When P42/mnm RuO2(101) on R-3c LaAlO3(0001), fit 4 is calculated with r2SCAN+rVV10 (remark: this method failed a lab check: work of separation), the work of separation W_sep is 1.37 J/m2. We ran DFT (r2SCAN) on orthorhombic YAg₃Al₂ [Cmmm] and found that its lightness (L*) is 73, its CIELAB a* is 4, its b* (CIELAB color) is -3 and its chroma C* is 5. When triclinic Gd₃AlCrS₇ [P1] is calculated with DFT (r2SCAN), the NN Al–S separation is 2.23 angstrom, the NN Cr–S separation is 2.43 angstrom and the NN Gd–S separation is 2.77 angstrom. When monoclinic Tl₃Ce₂CrSe₆ [C2/m] is calculated with r2SCAN+rVV10, the enthalpy of formation is -1.2 eV/atom. When orthorhombic Y₂HfO₅ [Pnma] is calculated with DFT (r2SCAN), the Pugh ratio (K/G) is 1.97, the speed of sound (longitudinal) is 5.86 km/s, the v_t is 3.22 km/s, the mean acoustic wave velocity is 3.59 km/s, the Debye temperature is 442 K and the minimum lattice thermal conductivity is 1.2 W/m-K. We ran DFT (r2SCAN) on Y4Ag [I4/mmm] and found that its plasma frequency is 2.54 eV, its Fermi velocity v_F (rms) is 2.69 ×10⁵ m/s, its figure of merit ρ_0λ is 22.5 ×10⁻¹⁶ Ω m², its smallest principal plasma frequency is 1.44 eV, its largest principal plasma frequency is 2.93 eV and its electrical resistivity times electron mean free path (ρ·λ) for transport along the best axis is 17.1 ×10⁻¹⁶ Ω m². When cubic dizinc titanate [Fd3̄m] is calculated with DFT (r2SCAN), the ⟨V_Bader⟩(Zn) is 8.4 Å³, the ⟨V_Bader⟩(Ti) is 8.3 Å³ and the ⟨V_Bader⟩(O) is 12.5 Å³. When trigonal Tl₂WO₆ [P321] is calculated with r2SCAN+rVV10, the volume per atom is 13 A^3/atom. We ran r2SCAN with HSE06 band edges on bismuth on a CdZnTe₂ (110) substrate (remark: this method failed a lab check: a barrier's change between two contacts on one III–V crystal; this method failed a lab check: a barrier's change between two nitrides or other such compounds on Si or Ge) and found that its Schottky barrier to the conduction band is 0.77 eV and its Schottky barrier to the valence band is 0.70 eV. We ran r2SCAN+rVV10 on tetragonal Cu₂ZnMnTe₄ [I4̄2m] (temperature: 300 K) (remark: metallic, and in good metals electrons carry most of the heat; the lattice part leaves out scattering by electrons, so may be too high) and found that its lattice thermal conductivity along the a axis is 4.1 W/m-K, its lattice thermal conductivity along the b axis is 4.1 W/m-K and its lattice thermal conductivity along the c axis is 4.1 W/m-K. We ran GFN1-xTB (tight binding) on orthorhombic Al₄NP₂As [Pmm2] and found that its volume per atom is 19 A^3/atom. We ran HSE06+SOC on monoclinic PtP₂S₆ [C2] and found that its intrinsic Seebeck coefficient at 900 K with DOS scattering is 129 μV/K. When hexagonal Ag₅Mg₃F₁₂ [P6̄2m] is calculated with DFT (r2SCAN) (remark: without LO-TO splitting), the ω_max(Γ) is 441 1/cm. When P63/mmc AuSn(10-11) on F-43m LiZnP(110) is calculated with r2SCAN+rVV10 with HSE06 band edges (remark: this method failed a lab check: a barrier's change between two metals on one substrate), the Schottky barrier to the conduction band is 1.08 eV and the Schottky barrier to the valence band is 0.771 eV. We ran hybrid DFT (HSE06) on orthorhombic In₄Se₅ [Pbcm] and found that its calculated bandgap is 2.3 eV. When orthorhombic Sc₅Zr₅Sn₆ [Amm2] is calculated with DFT (r2SCAN), the Fermi-level density of states is 0.46 per eV per atom. We ran HSE06+SOC on electrons in GaSi3C3N [Pm] and found that its thermopower at 300 K for a doping level of 1e+18 cm⁻³ is -440 μV/K, its thermopower at 300 K for a doping level of 1e+19 cm⁻³ is -247 μV/K, its thermopower at 300 K for a doping level of 1e+20 cm⁻³ is -88 μV/K and its thermopower at 300 K for a doping level of 1e+21 cm⁻³ is -32 μV/K. When L12 CrPt₃ is calculated with HISS, the mean density of states in a window of roughly ±0.4 eV centred on E_F is 0.835 states/eV per atom, the spin polarisation near the Fermi level is 43.96 % and the max. atomic spin moment m_s is 3.654 μ_B. Experimentally, CrPt3 (Pm-3m) has an ordered moment of 2.88 μB (for Cr, polarized neutron diffraction). When rhombohedral Bi₂InTe₄ [R3̄m] is calculated with r2SCAN+rVV10 (remark: metallic, and in good metals electrons carry most of the heat), the electronic thermal conductivity at 300 K from the Wiedemann–Franz law (PBEsol+SOC) is 6.7 W/m-K, the Pugh ratio (K/G) is 2.42, the speed of sound (longitudinal) is 2.63 km/s, the v_t is 1.36 km/s, the mean acoustic wave velocity is 1.52 km/s, the Debye temperature is 141 K and the minimum lattice thermal conductivity is 0.29 W/m-K. We ran DFT (r2SCAN) on monoclinic TiTaNb₄ [C2/m] and found that its N(E_F) with SOC is 1.58 per eV per atom and its atomisation energy per atom including spin-orbit effects is 6.24 eV/atom. When monoclinic MgAg₂Al₂ [C2/m] ((001) biaxial strain, ε = +1.2%) is calculated with DFT (r2SCAN), the volume per atom is 18 A^3/atom. When tetragonal TiRhCuZn [I4̄m2] is calculated with DFT (r2SCAN), the mean Bader charge on titanium atoms is 1.42 e, the mean Bader charge on rhodium atoms is -1.09 e, the mean Bader charge on copper atoms is -0.34 e and the mean Bader charge on zinc atoms is 0.01 e. When NiPd3 [Pm-3m] is calculated with DFT (r2SCAN), the plasma frequency is 6.34 eV, the Fermi velocity v_F (rms) is 3.99 ×10⁵ m/s, the figure of merit ρ_0λ is 6.65 ×10⁻¹⁶ Ω m² and the spin polarization P of the electric current is 19 %. We ran r2SCAN shifted to the HSE06 gap+SOC on monoclinic NaBiSnS₃ [P2₁/m] and found that its calculated offset of the absorption onset above the band gap is 0.14 eV, its absorption threshold for vertical transitions at α = 10 μm⁻¹ is 2.01 eV, its α_dir(589 nm) is 12 per μm and its ideal PCE at 0.5 μm absorber thickness (direct transitions only) is 26.8 %.